rhombohedral Ba2BiAlO6 [R-3m, #166] by HSE06 hybrid DFT -> calculated E_gap 2.35 eV
C22H30MnN12O8 [P-1] by HSE06 hybrid DFT -> calculated E_gap 3.56 eV
monoclinic PtGe [C2/m, #12] by r2SCAN meta-GGA -> calculated E_gap 0.00 eV [expt.: PtGe (Pnma): band gap 0 eV (a metal, no gap)]
TlPd5As [P4/mmm] by HSEsol -> calculated E_gap 0.00 eV
monoclinic Cs2Y2PaS6 [C2/m, #12] by HSE06 hybrid DFT -> calculated E_gap 1.96 eV
BaIn2Se4 [I422] by r2SCAN+rVV10 -> calculated E_gap 2.37 eV [expt.: BaIn2Se4 (Fddd): band gap 2.62 eV (single crystal, 11 K, optical energy gap)]
half-Heusler HfRuSb, (110) surface plane, 13.2 Å film by HISS -> calculated E_gap 0.00 eV
perovskite CaCrO3 by HSE06 hybrid DFT -> calculated E_gap 2.06 eV
tetragonal Sc4PSe3 [I4/mmm, #139] by BEEF-vdW -> calculated E_gap 0.00 eV
rhombohedral Ir4Se3SF4 [R3m, #160] by DD-r2SCANH+SOC -> calculated E_gap 2.14 eV
TlIn5P6 [P31m] by HSE06 hybrid DFT -> calculated E_gap 1.13 eV
Mn2O3 [C2/c] by r2SCAN+U -> calculated E_gap 1.07 eV [expt.: Mn2O3 (ζ, perovskite, P-1): band gap 0.45 eV (direct)]
triclinic C6H10N4O4 [P-1, #2] by r2SCAN+rVV10 -> calculated E_gap 4.04 eV
monoclinic SrZnCo2F8 [P2/m, #10] by r2SCAN+U -> calculated E_gap 3.98 eV
tetragonal Al3B2Sb5 [I-4m2, #119] by HSE06 hybrid DFT -> calculated E_gap 0.74 eV
cubic HfRe [Pm-3m, #221] by DFT (PBEsol) -> calculated E_gap 0.00 eV
Sr3Th2HfP6 [C2/m] by r2SCAN+rVV10 -> calculated E_gap 0.35 eV
tetragonal Nb8Ti [I4/mmm, #139] by HSE06 hybrid DFT -> calculated E_gap 0.00 eV
triclinic KSbSe2 [P-1, #2] by HSE06, corrected for spin-orbit coupling -> calculated E_gap 1.84 eV
EuGe2-type SrGe2 by RPBE -> calculated E_gap 0.00 eV
monoclinic Cs3HSe2O8 [C2/c, #15] by HSE06 hybrid DFT -> calculated E_gap 6.09 eV
tetragonal BaSe2 [I4_1/amd, #141] by HSE06 hybrid DFT -> calculated E_gap 1.53 eV
TiSnPtSe6 [P3m1], +2.4% biaxial strain in the (0001) plane by SCAN+rVV10 -> calculated E_gap 0.00 eV
orthorhombic MoO3 [Cmcm, #63], -1% uniaxial strain along [010] by BEEF-vdW (remark: doubtful: it relaxed to a cell whose proportions differ from the given one's by over 8%) -> calculated E_gap 0.09 eV [expt.: unstrained MoO3 (orthorhombic layered, Pnma): band gap 3.0 eV]
orthorhombic RbLi2As [Pmmn, #59] by HSE06 hybrid DFT -> calculated E_gap 1.31 eV
trigonal Mg3Cd3Se2Te4 [P3m1, #156], -0.5% biaxial strain in the (0001) plane by GW (G₀W₀@r2SCAN) -> calculated E_gap 2.03 eV
monoclinic BaAl2TiO6 [C2/c, #15] by r2SCAN meta-GGA -> calculated E_gap 4.62 eV
orthorhombic La4Zn3O9 [Pnma, #62] by HSE06 hybrid DFT -> calculated E_gap 3.43 eV
rhombohedral Mg4Pt2Ag [R-3m, #166], -1.6% biaxial strain in the (0001) plane by HSE06 hybrid DFT -> calculated E_gap 0.00 eV
orthorhombic Ga2AlNP2 [Imm2, #44] by AK13 -> calculated E_gap 1.19 eV
(V0.75Ru0.25)2O5 [Pmmn, #59], chemically disordered alloy by HSE06 hybrid DFT -> calculated E_gap 1.58 eV
tetragonal Be2CuInS4 [I-42m, #121] by HSE06 hybrid DFT -> calculated E_gap 2.88 eV